Simulation summary

r2SCAN with HSE06 band edges predicts that N_O in hexagonal silicon diphosphate (SiP2O7) (space group #176) (Wyckoff position 2c at (1/3, 2/3, 0.25)) has an unpaired electron number in the q = +1 state of 2, an unpaired electron number in the q = 0 state of 1 and an unpaired electron number in the q = -1 state of 0.00.

r2SCAN+U predicts that trigonal YCrIrO6 (space group #163) has a hole eff. mass (ab plane) of 3.3 mₑ and a c-axis hole mass mh,c of 3.3 mₑ.

r2SCAN predicts that hexagonal LuAgPb (space group #189) has an interband ε2 at 0.5 eV of 23, an interband ε2 at 0.75 eV of 19, an interband ε2 at 1 eV of 21, an interband ε2 at 1.25 eV of 27, an interband ε2 at 1.5 eV of 28 and an interband ε2 at 2 eV of 22.

HSE06 gives In vacancy in InAlN2 (space group Pna21) a (-/0) acceptor level above the valence band of 1.64 eV, a (-/0) acceptor level below the conduction band of 1.13 eV, a (2-/-) double acceptor level above the valence band of 1.90 eV, a (2-/-) double acceptor level below the conduction band of 0.88 eV, a (3-/2-) triple acceptor level above the valence band of 2.35 eV and a (3-/2-) triple acceptor level below the conduction band of 0.42 eV.

r2SCAN+rVV10 gives monoclinic La4AsSeS2 (space group #10) a mean atoms-in-molecules (AIM) basin volume for La of 22.9 Å^3, a mean atoms-in-molecules (AIM) basin volume for As of 34.0 Å^3, a mean atoms-in-molecules (AIM) basin volume for Se of 32.6 Å^3 and a mean atoms-in-molecules (AIM) basin volume for S of 28.8 Å^3.

vdW-DF3-opt2 gives trigonal Hg2MgSeTe2 (space group #156) a G_Hill of 12.06 GPa, an aggregate Young's modulus Y (VRH) of 32.82 GPa, a C11 of 60.59 GPa, a C12 of 32.74 GPa, a C13 of 26.34 GPa and a C33 of 61.11 GPa.

r2SCAN0 predicts that tetragonal Al4PAsSb2 (space group #115) has a calculated minimum direct band gap of 2.147 eV.

r2SCAN+U gives triclinic Cd2Mn(PO4)2 (space group #2) a volume magnetization μ0M of 0.35 T.

HSE06+SOC gives n-type carriers in tetragonal BaMgAsF (space group #129) a maximum power factor divided by relaxation time at 300 K of 2.9 ×10¹⁰ W/(m K² s), a maximum power factor divided by relaxation time at 600 K of 8.4 ×10¹⁰ W/(m K² s) and a maximum power factor divided by relaxation time at 900 K of 19 ×10¹⁰ W/(m K² s).

r2SCAN predicts that tetragonal Ca2Pt4Ge3As (space group #115) has a volume-normalized absorption cross section of a small nanosphere in water (400–700 nm) of 28 μm²/μm³ and a volume-normalized absorption cross section of a small nanosphere in water (700–1350 nm) of 4.5 μm²/μm³.

r2SCAN+rVV10 with HSE06 band edges gives O_Te in orthorhombic ZrGeTe4 (space group #36) (lattice site 4a (0 0.22 0.42), growth environment most favourable for its incorporation) a ΔEf(q = 0) with the Fermi energy at the VBM of 1.69 eV.

r2SCAN predicts that a randomly substituted solid solution of Y1.25Lu3.75Ge3 (space group #193) has an alloy mixing energy E_mix of 5.7 meV atom⁻¹, a regular-solution coefficient of the mixing energy of 0.049 eV per shared site, a crystallographic density Dx of 8.75 g/cm^3 and a relative excess volume V^E/V_Vegard of 0.1 %.

HSE06+SOC predicts that holes in Ba(OH)2·H2O (space group Pmc21) has a maximum power factor divided by relaxation time at 300 K of 24 ×10¹⁰ W/(m K² s), a maximum power factor divided by relaxation time at 600 K of 40 ×10¹⁰ W/(m K² s) and a maximum power factor divided by relaxation time at 900 K of 41 ×10¹⁰ W/(m K² s).

r2SCAN+rVV10 gives trigonal Na3BiAs6Se12 (space group #147) a hole effective mass (harmonic mean over directions) of 0.851 mₑ.

r2SCAN+rVV10 predicts that tetragonal Ta2S (space group #129) has an intraband plasma frequency of 3.46 eV, a root-mean-square Fermi velocity of 3.52 ×10⁵ m/s, a ρ0 × λ of 17.5 ×10⁻¹⁶ Ω m², a min. plasma freq. of 2.63 eV, a maximum Drude plasma frequency of 3.81 eV and a resistivity–mean free path product along the best axis of 14.4 ×10⁻¹⁶ Ω m².

PBEsol gives tetragonal Hf2Pd2In (space group #127) an atomic volume of 18.6 A^3/atom.

the RPA on formation and cohesion (on r2SCAN's orbitals) predicts that hexagonal TlSc4S3 (space group #194) has a RPA atomization energy per atom of 4.89 eV/atom and a RPA formation energy of -1.62 eV/atom.

r2SCAN predicts that tetragonal Sr2HfO4 (space group #138) has a static dielectric constant κ of 20.1.

HSE06+SOC gives holes in triclinic RbSb2(PO4)(SO4)2 (space group #2) a 300 K Seebeck coefficient when doped to 1e+18 carriers per cubic centimeter of 707 uV/K, a 300 K Seebeck coefficient when doped to 1e+19 carriers per cubic centimeter of 509 uV/K, a 300 K Seebeck coefficient when doped to 1e+20 carriers per cubic centimeter of 310 uV/K and a 300 K Seebeck coefficient when doped to 1e+21 carriers per cubic centimeter of 107 uV/K.

PBEsol+DMFT gives neutral Ti_i in trigonal Ti6N2O (space group #162) (27-atom host supercell) a largest persistent d-electron local moment in the paramagnet of 0.233 μB and a largest unscreened (instantaneous) d-shell local moment of 1.661 μB.

PBEsol gives tetragonal Sr2NiO3Cl (space group #129) a mean density of states in a window of roughly ±0.4 eV centred on EF of 0.355 states/eV per atom, a near-EF spin polarization of 18.44 % and a largest local magnetic moment (spin contribution) of 0.625 μB.

PBEsol predicts that AlB2-type hafnium diboride (space group #191) (ε_[1-100] = +2%, uniaxial) has a lowest zone-centre optic mode frequency (negative when imaginary) of 437.0 cm⁻¹.

EV93 predicts that neutral V_P (next to 4 Al) in orthorhombic GaAl3P4 (space group #38) (32-atom host supercell) has a total magnetic moment per cell of 0.993 μB and a largest local magnetic moment (spin contribution) of 0.071 μB.

r2SCAN gives tetragonal TaNi2Pd (space group #139) an EFG tensor eigenvalue Vzz for Ta of 0.34 ×10²¹ V/m², an asymmetry parameter of the electric field gradient at Ta of 0.00, a magnitude of the Ta quadrupole coupling constant of 25.8 MHz, a highest ν_NQR(Ta) of 5.53 MHz, an EFG tensor eigenvalue Vzz for Ni of -1.80 ×10²¹ V/m² and an asymmetry parameter of the electric field gradient at Ni of 0.00.

r2SCAN gives monoclinic BaPd2Si2 (space group #12) a L* (CIELAB colour) of 73, a CIE 1976 a* coordinate of 1, a CIELAB b* of 7 and a CIELAB chroma C* of 7.

r2SCAN+D3(BJ) gives orthorhombic ScSe5 (space group #63) a mean density of states in a window of roughly ±0.4 eV centred on EF of 0.352 states/eV per atom.

HSE06 gives Ru_Hf in 1T-hafnium(IV) selenide (space group #164) (11.1% Ru doping) (remark: doubtful: the run may have ended in a false, metastable or unconverged electronic or spin state) a calculated maximum bandgap in the neighbourhood of the Fermi energy of 0.453 eV and a calculated HOMO-LUMO energy gap ΔEHL of 0.000 eV. Experiment gives undoped HfSe2 (P-3m1) a band gap of 1.1 eV.

r2SCAN+U+rVV10 predicts that triclinic C14H28CoNa2O20 (space group #2) has an effective mass of electrons of 33.00 mₑ.

r2SCAN gives tetragonal CuMg30AlO32 (space group #123) a static dielectric constant κ of 10.5.

r2SCAN predicts that Hf4NiRh (space group I422) has a mean atoms-in-molecules (AIM) basin volume for Hf of 17.7 Å^3, a mean atoms-in-molecules (AIM) basin volume for Ni of 17.9 Å^3 and a mean atoms-in-molecules (AIM) basin volume for Rh of 22.2 Å^3.

r2SCAN+rVV10 gives ThNBr (space group P4/nmm) (at 300 K) a lattice thermal conductivity of 8.0 W/(m·K), an isotopically pure lattice thermal conductivity of 8.1 W/(m·K), a lattice thermal conductivity of a polycrystal with 100 nm grains of 6.1 W/(m·K), a lattice thermal diffusivity αL of 4.7 mm²/s, a ρc_v of 1.69 MJ/(m³ K) and an anharmonic phonon line width in % of frequency (heat-capacity-weighted average) of 0.92.

r2SCAN predicts that rutile palladium(IV) oxide has an average Bader charge of Pd of 1.60 e and an average Bader charge of O of -0.80 e.